PET-OMat (a learned potential that was trained on PBE), at its own relaxed structure and not DFT's run on YGa (Cmcm, orthorhombic) finished: E_form = -0.67 eV/atom; vs measured: formation enthalpy = -140 kJ/mol, or -0.74 eV/atom (powder, high-temperature direct synthesis calorimetry)
r2SCAN meta-GGA run on Hf₃Ti₂In₃ (P6₃/mcm, hexagonal) finished: mean atomic volume = 20.8 A^3/atom
r2SCAN with spin–orbit coupling run on PbBi2Te2Se2 (R-3m) finished: magnitude of the valence-band spin splitting = 0.00 meV, spin-splitting parameter α of the valence band = 0.00 eV Å, conduction-electron spin splitting = 0.00 meV, spin-splitting coefficient αCB = 0.00 eV Å
r2SCAN meta-GGA run on zinc-blende indium phosphide (F4̄3m, cubic), +2% biaxial strain parallel to (110) finished: calculated band gap = 0.72 eV; vs measured: unstrained InP (F-43m): band gap = 1.35 eV (300 K)
r2SCAN meta-GGA run on Y₅Ge₂Bi (I4/mcm, tetragonal) finished: N(EF) with SOC = 0.65 per eV per atom
r2SCAN meta-GGA run on Zn₂GeF₈ (C2/m, monoclinic) finished: root-mean-square displacement of fluorine atoms along a at 298 K = 0.108 angstrom, rms displacement of F along the b axis at 298 K = 0.114 angstrom, √⟨u_c²⟩ of F at 298 K = 0.111 angstrom
r2SCAN with spin–orbit coupling run on TiPdSi (Pnma), holes (remark: The undoped crystal's own electrons and holes change the coefficient by 10 μV/K or more up to 10²¹ per cm³ at 300 K, up to 10²¹ at 600 K and up to 10²¹ at 900 K, and the second set's often at heavier doping and lower temperature too. Those values hang on the overlap, and on giving electrons and holes the same relaxation time. HSE06 gives these bands no gap) finished: maximum S²σ/τ at 300 K = 13 ×10¹⁰ W/(m K² s), maximum S²σ/τ at 600 K = 17 ×10¹⁰ W/(m K² s), maximum S²σ/τ at 900 K = 10 ×10¹⁰ W/(m K² s)
Meep, on r2SCAN with the gap of HSE06 run on brownmillerite Sr₂MnGaO₅ finished: wire grid polarizer contrast ratio at 248 nm = 5.0 dB, WGP transmittance at 248 nm = 83 %
r2SCAN meta-GGA run on Ca₅Mg₄ (I4/mmm, tetragonal) finished: ε″ (interband, 0.5 eV) = 107, ε″ (interband, 0.75 eV) = 62, ε″ (interband, 1 eV) = 32, ε″ (interband, 1.25 eV) = 26, ε″ (interband, 1.5 eV) = 15, ε″ (interband, 2 eV) = 8.2
r2SCAN+rVV10 with HSE06 band edges run on ML InSe in contact with W(100) (remark: the sheet didn't stay whole; this method failed a lab check: a barrier's change between two contacts, against spectra) finished: Schottky barrier to the conduction band = 1.01 eV, Schottky barrier to the valence band = 1.402 eV
HSE06 hybrid DFT run on KNaPaF₆ (P3̄, trigonal) finished: magnitude of the largest Pa magnetic moment within atomic spheres = 0.81 μB
r2SCAN meta-GGA run on O-Si glass (33.3 at.% Si, balance O), Br in an interstitial position (Brᵢ), averaged over sites, EF = E_VBM, chemical potential from solid Br₂ (remark: the same calculation in HSE06 failed its lab check; a learned potential made the glass) finished: formation energy E^f[X^q] at q = +1 = 0.32 eV, formation energy E^f[X^q] at q = 0 = 1.15 eV, formation energy E^f[X^q] at q = -1 = 4.20 eV